{"formula": "B31 NiSi", "xc": "r2SCAN meta-GGA", "energy above hull (E_hull) [meV/atom]": 0.0, "cohesive energy of the solid [eV/atom]": 5.14, "Fermi-level density of states [per eV per atom]": 0.25, "unenhanced Sommerfeld coefficient γ [mJ/(mol K²)]": 1.18, "ρ [g/cm^3]": 6.06, "experiment": "Sommerfeld coefficient 1.73 mJ/(mol K²), density 5.92 g/cm³ (orthorhombic, theoretical density)"}
{"formula": "orthorhombic AlAuY2", "sg": "Amm2, No. 38", "xc": "r2SCAN meta-GGA", "energy above hull (E_hull) [meV/atom]": 30, "cohesive energy of the solid [eV/atom]": 4.51, "Fermi-level density of states [per eV per atom]": 0.69, "unenhanced Sommerfeld coefficient γ [mJ/(mol K²)]": 6.48, "ρ [g/cm^3]": 6.85, "formation energy E_f calculated with spin–orbit coupling (SOC) [eV/atom]": -0.716}
{"formula": "tetragonal ZnPdZrSc", "sg": "P4mm, No. 99", "xc": "r2SCAN meta-GGA", "energy above hull (E_hull) [meV/atom]": 60, "cohesive energy of the solid [eV/atom]": 4.38, "Fermi-level density of states [per eV per atom]": 0.61, "unenhanced Sommerfeld coefficient γ [mJ/(mol K²)]": 5.76, "ρ [g/cm^3]": 7.00}
{"formula": "tetragonal CuPt3Y2Si4", "sg": "P-4m2, No. 115", "xc": "r2SCAN meta-GGA", "energy above hull (E_hull) [meV/atom]": 0.0, "cohesive energy of the solid [eV/atom]": 5.84, "Fermi-level density of states [per eV per atom]": 0.34, "unenhanced Sommerfeld coefficient γ [mJ/(mol K²)]": 8.1, "ρ [g/cm^3]": 9.24, "formation energy E_f calculated with spin–orbit coupling (SOC) [eV/atom]": -1.046}